DFT results

With r2SCAN+rVV10 and r2SCAN, we obtain for aluminium monoselenide [P-6m2] (remark: signs depend on the cell's orientation) an e22 of 0.10 C m⁻².
Calculations on Sr2PdZn2P3 [P63/mmc] with DFT (r2SCAN) yield a spectral reflectance R(λ) at 450 nm of 34 %, a spectral reflectance R(λ) at 550 nm of 30 %, a spectral reflectance R(λ) at 633 nm of 32 % and a spectral reflectance R(λ) at 650 nm of 32 %.
With r2SCAN+rVV10, we obtain for C17H16O2 [P-1] an E above hull of 159 meV atom⁻¹, a cohesive energy of 5.11 eV/atom and a theoretical density of 1.33 g/cm³.
Calculations on Hf4MoC3N2 [R-3m] with DFT (r2SCAN) yield a N(E_F) including spin-orbit coupling of 0.22 per eV per atom.
With DFT (r2SCAN), we obtain for Sc4SnCSb [Cmcm] a plasma frequency ω_p of 2.16 eV, a root-mean-square Fermi velocity of 2.28 ×10⁵ m/s, a product of resistivity and mean free path of 26.3 ×10⁻¹⁶ Ω m², a ħω_p,min of 2.13 eV, a max. plasma freq. of 2.20 eV and a product of bulk resistivity and mean free path (ρ_0λ) along the optimal axis of 25.3 ×10⁻¹⁶ Ω m².
With r2SCAN with HSE06 band edges, we obtain for an O atom occupying a N lattice site (ON) in Li4Ca2MgSi2N6 [C2/m] (lattice site 8j, frac. coords. 0.18 0.14 0.25, grown under conditions where the defect forms most readily) (remark: further charges may be stable) a formation energy at the VBM for charge state +1 of -1.49 eV and a formation energy at the VBM for charge state -1 of 7.01 eV.
Calculations on Ba3RuO6 [C2/m] with DFT (r2SCAN) yield an E_f of -2.26 eV/atom.
With r2SCAN+U, we obtain for Fe(SeO4)F [P-1] an antiferromagnetic-to-paramagnetic transition temperature of 109 K, a magnetic transition temperature from mean-field theory (MFT) of 201 K, a Weiss temperature θ_W of -220 K, an energy span of the magnon dispersion of 22 meV, a maximum magnon velocity of 11 km/s and a minimum spin-wave velocity of 4.2 km/s.
With DFT (r2SCAN), we obtain for ZrCu [P21/m] a plasma frequency ω_p of 2.98 eV, a root-mean-square Fermi velocity of 2.64 ×10⁵ m/s, a product of resistivity and mean free path of 15.6 ×10⁻¹⁶ Ω m², a ħω_p,min of 2.63 eV, a max. plasma freq. of 3.39 eV and a product of bulk resistivity and mean free path (ρ_0λ) along the optimal axis of 12.1 ×10⁻¹⁶ Ω m².
With DFT (r2SCAN), we obtain for NiRh5Ga6 [C2/m] a σ_abs/V for a small spherical nanoparticle in water at λ = 400–700 nm of 17 μm²/μm³ and a σ_abs/V for a small spherical nanoparticle in water at λ = 700–1350 nm of 6.9 μm²/μm³.
With DFT (r2SCAN), we obtain for Hf6SnBi [Pm-3] a first-neighbor distance r(Hf–Hf) of 2.77 Å, a Hf–Sn nearest-neighbor distance of 3.12 Å and a Hf–Bi nearest-neighbor distance of 3.14 Å.
With hybrid DFT (HSE06), we obtain for a La-site vacancy (VLa) in Ca2LaNbO6 [Pc] a (3+/2+) triple donor level below the conduction band of 4.79 eV, a (2+/+) double donor level below the conduction band of 4.03 eV, a (+/0) donor level above the valence band of 1.58 eV and a (+/0) donor level below the conduction band of 3.52 eV.
Calculations on TiNiGa [P-62m] (+1% (10-10) biaxial strain) with hybrid DFT (HSE06) yield a volume per atom of 13.8 Å3/atom. When unstrained TiNiGa (P-62m) is measured, the volume is 14.08 Å³/atom (diffraction).
With DFT (r2SCAN), we obtain for Mg2Ag6Zn [P42/mnm] a plasma frequency ω_p of 6.30 eV, a root-mean-square Fermi velocity of 10.5 ×10⁵ m/s, a product of resistivity and mean free path of 14.0 ×10⁻¹⁶ Ω m², a ħω_p,min of 5.99 eV, a max. plasma freq. of 6.88 eV and a product of bulk resistivity and mean free path (ρ_0λ) along the optimal axis of 11.6 ×10⁻¹⁶ Ω m².
With DFT (r2SCAN), we obtain for RhCuZn3 [Cmcm] a Rh–Zn nearest-neighbor distance of 2.56 Å and a Cu–Zn nearest-neighbor distance of 2.57 Å.
With G0W0 from r2SCAN, we obtain for Hf7N8 [P-1] a τ_e at 2 eV (G₀W₀) of 7.5 fs, a single-shot GW inelastic MFP of excited electrons at 2 eV of 3.9 nm, a single-shot GW inelastic MFP of excited electrons at 5 eV of 0.7 nm, an inelastic lifetime τ of 2 eV holes in the G0W0 approximation of 5.4 fs and a hole λ_inel (2 eV, G₀W₀) of 3.0 nm.
With MGGAC, we obtain for a sheet of WSTe [R3m] (1 layer) (remark: doubtful) a VBM depth below vacuum of 6.13 eV.
Calculations on Y3WO6(BO3) [P63] with DFT (r2SCAN) yield an EFG V_zz (Y) of -7.98 ×10²¹ V/m², an asymmetry parameter η of the Y EFG tensor of 0.34, an EFG V_zz (W) of -25.5 ×10²¹ V/m², an asymmetry parameter η of the W EFG tensor of 0.00, an EFG V_zz (B) of 2.76 ×10²¹ V/m² and an asymmetry parameter η of the B EFG tensor of 0.00.
Calculations on UO2Cl2·H2O [P21/m] with r2SCAN+rVV10 yield an energy separation between the two highest valence bands of 0.00 eV.
With r2SCAN+rVV10, we obtain for PbAm3I8 [P3m1] a calculated direct band gap of 0.51 eV and a calculated band gap with SOC of 0.00 eV.
Calculations on a random solid solution of Ge(Se1−xOx)2 (x = 0.031) [I-42d] with r2SCAN+rVV10 yield a mixing energy of 11.5 meV atom⁻¹, a symmetric Margules parameter W of 0.572 eV per shared site, a theoretical density of 4.69 g/cm³ and a relative volume deviation from Vegard's law of 0.7 %.
Calculations on a film of F-43m ZrCoBi(110) on I-42d AgGaSe2(101) with r2SCAN+rVV10 yield an ideal work of separation (W_sep) of 1.38 J/m², a minimum distance across the interface d_min of 2.29 Å and an interface dipole of -1.06 eV.
With r2SCAN+rVV10, we obtain for Tl2ScPaSe4 [P2/m] a volume per atom of 27.4 Å3/atom.
With r2SCAN+rVV10, we obtain for Sr2ZnBiAs [Cmc21] (evaluated at temperature T = 600 K) an a-axis lattice thermal conductivity of a single 100 nm grain of 0.92 W/m-K, an intragrain lattice thermal conductivity along b for a grain size of 100 nm of 0.44 W/m-K and a single-grain lattice thermal conductivity κ_l (c axis, 100 nm grain) of 0.52 W/m-K.